With an estimate of Ce³⁺'s light (PBEsol ΔSCF and a learned potential's force constants, scaled to measurement), we obtain for orthorhombic gadolinium scandate (GdScO3) in Pnma a predicted energy of the 5d–4f luminescence of Ce³⁺ of 3.08 eV. Calculations on tetragonal Ba5H30K6Li4Mg5 in I-4 with an estimate of Ce³⁺'s light (r2SCAN+U ΔSCF and a learned potential's force constants, scaled to measurement) (remark: in a strongly distorted host) yield a predicted energy of the 5d–4f luminescence of Ce³⁺ of 1.47 eV. With an estimate of Ce³⁺'s light (PBEsol ΔSCF and a learned potential's force constants, scaled to measurement), we obtain for tetragonal LaMg2N4P in I-42m a predicted energy of the 5d–4f luminescence of Ce³⁺ of 2.34 eV. With an estimate of Ce³⁺'s light (r2SCAN+U ΔSCF and a learned potential's force constants, scaled to measurement), we obtain for monoclinic CaLi3N4PSr in P2_1 a predicted energy of the 5d–4f luminescence of Ce³⁺ of 1.28 eV. Calculations on SrCaW2O8 in C2/m with an estimate of Ce³⁺'s light (r2SCAN+U ΔSCF and a learned potential's force constants, scaled to measurement) yield a predicted energy of the 5d–4f luminescence of Ce³⁺ of 3.19 eV. With an estimate of Ce³⁺'s light (r2SCAN+U ΔSCF and a learned potential's force constants, scaled to measurement), we obtain for triclinic barium pyroarsenate (Ba2As2O7) in P-1 a predicted energy of the 5d–4f luminescence of Ce³⁺ of 3.54 eV. Calculations on LiSr4B3N6 in Im-3m with an estimate of Ce³⁺'s light (PBEsol ΔSCF and a learned potential's force constants, scaled to measurement) yield a predicted energy of the 5d–4f luminescence of Ce³⁺ of 2.53 eV. With an estimate of Ce³⁺'s light (r2SCAN+U ΔSCF and a learned potential's force constants, scaled to measurement), we obtain for monoclinic CaLi4N6Si2Sr2 in Cm a predicted energy of the 5d–4f luminescence of Ce³⁺ of 1.41 eV.